Simulation summary

| Crystal | Symmetry | Case | experimental value | Method | Mean atomic volume [Å3/atom] |
|---|---|---|---|---|---|
| Lu2Cu2HgSe5 | R3m | - | - | HSE | 24.1 |
| CaW2O6 | P4/mmm | - | - | r²SCAN | 12.8 |
| Cu3TiO4 | P-1 | - | - | r²SCAN | 11.8 |
| D022 vanadium trialuminide | - | - | - | r²SCAN | 14.4 |
| Zr2TiRu3As3 | Amm2 | - | - | r²SCAN | 15.9 |
| KF3 | I4/mcm | - | - | r2SCAN+rVV10 | 15.2 |
| TaMnCo2B6 | Amm2 | - | - | r²SCAN | 8.3 |
| Fe2TiO5 | P-1 | - | Fe2TiO5 (C2/c): volume = 10.43 Å³/atom (diffraction) | r2SCAN+U | 10.5 |
| Rb2BiH | Pnma | - | - | r²SCAN | 38.9 |
| LiGeCl3 | P6_3 | - | - | r²SCAN | 24.6 |
| B2NP | Cm | -0.75% uniaxial strain along [010] | - | PET-OMat-S+D3(BJ) (machine-learned potential) | 9.5 |
| Hg2Ge2O5 | C2 | - | - | HSE | 19.1 |
| WNbC2 | Pmm2 | - | - | GGA-PBEsol | 10.8 |
| LiCa2PtN2 | Pmmm | - | - | r2SCAN+rVV10 | 16.1 |
| KH (potassium hydride) | Fm-3m | - | volume = 23.15 Å³/atom (diffraction) | rev-vdW-DF2 | 22.3 |
| Sm3MnPO3Te | P4/nmm | - | - | r²SCAN | 18.9 |